Within RPBE, the ErNi₂B₂ (11-1) surface (C2/c) is found to have an E_ads(H) from RPBE of -0.50 eV, an E_ads(N) from RPBE of -1.23 eV and a DFT-RPBE ΔΔE_ads(H − N) of 0.73 eV.
Within r2SCAN meta-GGA, ThUAs2 (P4/mmm) is found to have a max. atomic moment of 2.53 μ_B, a saturation magnetisation μ_0M_s of 0.00 T, a modulus of the electron spin polarization P(EF) of 0.0 % and an E(lowest non-FM order) − E(FM) of -11 meV per magnetic atom.
MnPd₂Al (I4/mmm) was studied in DFT (PBEsol) (remark: not the ground state), where its density equals 8.647 g/cm^3, its avg. NN distance rNN equals 2.639 angstrom, its a equals 4.324 angstrom, its cell parameter along the c axis equals 6.056 angstrom and its Pd-site bond length averaged over the 8 nearest neighbours equals 2.639 angstrom.
Ta₂WReB₆ (Amm2) was studied in DFT (PBE), where its density equals 13.66 g/cm^3, its formation energy ΔEcp relative to the most competing phases equals 75 meV atom⁻¹, its E_coh per atom equals 7.50 eV/atom and its DOS(EF) equals 0.31 per eV per atom.
Within r2SCAN meta-GGA, TaVC (P3m1) is found to have a bulk modulus B of 250 GPa.
Within PBE0@PBE, Al₄PAs₂Sb (P3m1) is found to have a calculated band-gap energy of 1.86 eV.
Within HSE06 hybrid DFT, double perovskite Ba2MgWO6 (Fm-3m) is found to have a calculated band-gap energy of 4.14 eV.
TlNdO₂ (Fd-3m) was studied in r²SCAN+rVV10, where its E_form equals -2.41 eV/atom.
Within DFT (PBEsol), fcc elemental lead is found to have a C44 of 19.77 GPa, a Hill-averaged Poisson ratio of 0.380, a vL (polycrystal) of 2.359 km s⁻¹, a transverse sound velocity vt of the polycrystalline aggregate of 1.040 km s⁻¹ and an elastic Debye temperature θD of 112.4 K. In experiments on Pb (Fm-3m), the C44 is 14.98 GPa (fcc, single crystal, 296 K), the Poisson's ratio is 0.44 (cast), the longitudinal speed of sound is 2 km/s (298 K), the transverse speed of sound is 0.7 km/s (isotropic) and the Debye temperature is 102 K (fcc, 0 K, calorimetric).
CdZnSeTe (P3m1) was studied in DFT (PBE), where its hole effective mass mh* harmonically averaged over directions equals 0.195 m0.
CdIBr (Pmmn) was studied in r²SCAN+rVV10, where its total (electronic + ionic) dielectric constant equals 12.5.
Within r²SCAN+rVV10, Ta5SnAs4 (I41) is found to have an E_form of -0.40 eV/atom.
BAlN2 (Pmc21) was studied in DFT (PBEsol), where its wavenumber of the lowest-lying optical phonon at the Brillouin zone centre (negative if imaginary) equals 251.3 cm⁻¹, its directionally averaged lattice thermal conductivity κL at room temperature equals 71.79 W/m-K and its average lattice thermal conductivity of the isotopically pure crystal at room temperature equals 72.97 W/m-K.
SrAlGe (P-6m2) was studied in PET-OMat-S (machine-learned potential), where its mean atomic volume equals 25.8 A^3/atom.
stishovite (SiO2) (P42/mnm) was studied in DFT (PBEsol), where its elastic Debye temperature θD equals 1166 K. When it is measured, the Debye temperature is 1152 K (stishovite, 298 K).
Within time-dependent LDA, hexagonal lanthanum trichloride is found to have an energy of the dominant peak in the electron energy-loss spectrum from time-dependent DFT of 26.0 eV.
Within r2SCAN meta-GGA, MgPdSi (P4/nmm) is found to have an E_form of -0.45 eV/atom.
VMoCSi (P3m1) was studied in MACE-MPA-0 (machine-learned potential), where its wavenumber of the lowest-lying optical phonon at the Brillouin zone centre (negative if imaginary) equals 150.6 cm⁻¹.
TiNb₂Ru₃ (P4/mmm) was studied in r2SCAN meta-GGA, where its E_form equals -0.45 eV/atom.
CuInTe2 (I-42d) was studied in PET-OMAD-S (machine-learned potential), where its bulk modulus B equals 48 GPa. Measurements on it find a bulk modulus of 36 GPa.
Within r2SCAN meta-GGA, PdCuSn (P-62m) is found to have a density of 9.42 g/cm^3, a formation energy ΔEcp relative to the most competing phases of 208 meV atom⁻¹, an E_coh per atom of 3.88 eV/atom and a DOS(EF) of 0.30 per eV per atom.
Cd in 10 nm of Ga17In19N36 was studied in VASP (HSE06 on PBE+U geometries), where its log10 of the SRH recombination lifetime equals -5.11 s.
Within DFT (PBE), the (11-20) surface of ZnSnN₂ (zinc tin nitride) (P-6m2) (film thickness 7.4 Å) is found to have an electronic DOS in a window of about ±0.2 eV centered on the Fermi energy of 0.271 states/eV per atom.
Within r2SCAN meta-GGA, LiMn₃O₆ (Cm) is found to have a density of 4.68 g/cm^3 and an E_coh per atom of 4.93 eV/atom.
Within DFT (PBEsol), AgCuN (P-6m2) is found to have a mean atomic volume of 13.2 A^3/atom.
Within our DFT code (PBEsol), HfO2: monoclinic HfO2 with 4 O added, structure 9d4b58 is found to have an E − E_start of 0.32 eV.
Within DFT-LDA, FeCo2Ni3 (P2/m) (+1% biaxial strain in the (001) plane) is found to have an electronic DOS in a window of about ±0.2 eV centered on the Fermi energy of 1.099 states/eV per atom, a near-EF spin polarization of -61.66 %, a maximum site-projected spin moment of 2.422 μ_B, a strain energy per atom of 3.204 meV atom⁻¹ and a ⟨σ∥⟩ (tension positive) of 5.090 GPa.
Within PET-OMAD-S (machine-learned potential), rutile GeO2 (P42/mnm) (at 12 GPa) (remark: without LO-TO splitting) is found to have a maximum zone-center phonon frequency (no LO-TO splitting) of 869 cm⁻¹. As measured, GeO2 (rutile-type, P42/mnm) at ambient pressure has a highest zone-centre phonon of 873 cm⁻¹ (300 K, micro-Raman spectroscopy).
Within r2SCAN meta-GGA, Na₅Fe₃Ru₂O₁₀ (C2/m) is found to have an E_form of -1.58 eV/atom.
Within DFT (PBE), Co₂Rh₄ZnGa (R-3m) is found to have a density of 10.27 g/cm^3, a formation energy ΔEcp relative to the most competing phases of 100 meV atom⁻¹, an E_coh per atom of 4.79 eV/atom and a DOS(EF) of 1.18 per eV per atom.
Cs₂LiYF₆ (Fm-3m) was studied in r2SCAN meta-GGA, where its mean atomic volume equals 17.0 A^3/atom.
Within r²SCAN+U, Li3Ni4O8 (C2/m) (remark: the magnetic order is undecided) is found to have an E(lowest non-FM order) − E(FM) of -6 meV per magnetic atom.